We ran r2SCAN meta-GGA on the Ca-Ag-Au compound Ca<sub>2</sub>Ag<sub>3</sub>Au<sub>2</sub> in C2/m and found that its energy above hull is 43 meV/atom, its cohesive energy is 3.26 eV/atom, its states at Fermi level is 0.32 per eV per atom, its unenhanced Sommerfeld coefficient is 5.32 mJ/(mol K²), its density is 8.69 g/cm³ and its formation energy with spin-orbit coupling is -0.456 eV/atom.

When forsterite (Mg<sub>2</sub>SiO<sub>4</sub>) in Pnma is calculated with r2SCAN meta-GGA, the volume at 300 K is 10.48 Å³/atom, the density at 300 K is 3.19 g/cm³, the static bulk modulus is 130 GPa, the bulk modulus at 0 K is 125 GPa, the bulk modulus at 300 K is 123 GPa and the heat capacity at constant pressure at 300 K is 119.0 J/(mol K). In the lab, it shows a volume of 10.37 Å³/atom (295 K, diffraction), a density of 3.27 g/cm³ (olivine), a bulk modulus of 128 GPa (forsterite, adiabatic) and a heat capacity of 118.5 J/(mol K) (298.15 K, evaluated table of thermochemical data).

When the Ca-Zn-In compound Ca<sub>3</sub>Zn<sub>9</sub>In<sub>2</sub> in Immm is calculated with r2SCAN meta-GGA, the energy above hull is 56 meV/atom, the cohesive energy is 2.02 eV/atom, the states at Fermi level is 0.38 per eV per atom, the unenhanced Sommerfeld coefficient is 12.5 mJ/(mol K²) and the density is 5.72 g/cm³.

We ran r2SCAN meta-GGA on La2Ir3Al9 in C2/c and found that its energy above hull is 0.0 meV/atom, its cohesive energy is 5.28 eV/atom, its states at Fermi level is 0.35 per eV per atom, its unenhanced Sommerfeld coefficient is 11.6 mJ/(mol K²), its density is 7.45 g/cm³ and its formation energy with spin-orbit coupling is -0.881 eV/atom.

We ran r2SCAN meta-GGA on Ba<sub>2</sub>In<sub>2</sub>O<sub>5</sub> (barium indium oxide) in C2/m and found that its isochoric heat capacity (50 K) is 52.2 J/(mol K), its isochoric heat capacity (100 K) is 108.0 J/(mol K), its isochoric heat capacity (200 K) is 167.4 J/(mol K), its isochoric heat capacity (298 K) is 192.6 J/(mol K), its isochoric heat capacity (600 K) is 215.1 J/(mol K) and its isochoric heat capacity (1000 K) is 221.4 J/(mol K).

When monoclinic Li1 Pu2 S4 Sc1 in P2/m is calculated with r2SCAN meta-GGA, the energy above hull is 45 meV/atom, the cohesive energy is 5.05 eV/atom, the states at Fermi level is 0.29 per eV per atom, the unenhanced Sommerfeld coefficient is 5.44 mJ/(mol K²), the density is 6.85 g/cm³ and the formation energy with spin-orbit coupling is -2.031 eV/atom.

We ran r2SCAN+rVV10 on Fr2AgCmCl6 in Fm-3m and found that its isochoric heat capacity (50 K) is 1.76 k_B per atom, its isochoric heat capacity (100 K) is 2.42 k_B per atom, its isochoric heat capacity (200 K) is 2.80 k_B per atom, its isochoric heat capacity (298 K) is 2.91 k_B per atom, its isochoric heat capacity (600 K) is 2.97 k_B per atom and its isochoric heat capacity (1000 K) is 2.99 k_B per atom.

We ran PBEsol+DMFT on Sc5OsPd4 in P4/mmm and found that its electronic heat capacity coefficient γ is 12.31 mJ/(mol K²).

When Ti2Nb7WSe16 in P-6m2 (double counting: fixed, bands: pbesol, kelvin: 600) is calculated with PBEsol+DMFT at 600 K with a fixed double counting, the magnetic ions' share of the states at the poorer edge of the gap by DMFT, taken as 0 if there is no gap or a wide band sets it is 0.00 % and the electronic heat capacity coefficient by DMFT is 159 mJ/(mol K²).

We ran r2SCAN+rVV10 on amorphous Ti<sub>0.37</sub>Hf<sub>0.32</sub>Al<sub>0.31</sub>O<sub>x</sub> (remark: a learned potential made the glass) and found that its vibrational entropy at 300 K is 2.03 k_B per atom and its zero-point energy is 77.2 meV/atom.

When BaPdNpTe3 in P21/m is calculated with r2SCAN+rVV10, the cohesive energy is 4.51 eV/atom, the states at Fermi level is 0.33 per eV per atom, the unenhanced Sommerfeld coefficient is 4.62 mJ/(mol K²) and the density is 7.11 g/cm³.

We ran r2SCAN meta-GGA on HfTiAs2Te2 in Imm2 and found that its energy above hull is 33 meV/atom, its cohesive energy is 4.37 eV/atom, its states at Fermi level is 0.12 per eV per atom, its unenhanced Sommerfeld coefficient is 1.68 mJ/(mol K²), its density is 8.16 g/cm³ and its formation energy with spin-orbit coupling is -0.814 eV/atom.